First-principles data

* hexagonal AgF2Na (P63/mmc): HSE06+BSE E_b (lowest direct exciton) 1.521 eV
* orthorhombic AsNO (I212121), on the lattice of PNO: HSE06+BSE E_b (lowest direct exciton) 0.663 eV, E_X (lowest bright state) 4.437 eV, BSE refractive index at 589 nm 2.073
* monoclinic GeO14Si3Y4 (Pm): HSE06+BSE E_b (lowest direct exciton) 1.140 eV, E_X (lowest bright state) 5.602 eV, BSE refractive index at 589 nm 1.804
* SO2 (Aea2), at 2 GPa: G0W0+BSE E_b (lowest direct exciton) 3.279 eV, E_X (lowest bright state) 3.624 eV, BSE refractive index at 589 nm 1.636; vs experiment: SO2 (Aea2): refractive index = 1.48 (film, at 670 nm, 85 K, two-angle laser interferometry)
* rhombohedral thallium(I) nitrate (R3m): HSE06+BSE E_b (lowest direct exciton) 2.945 eV, E_X (lowest bright state) 2.939 eV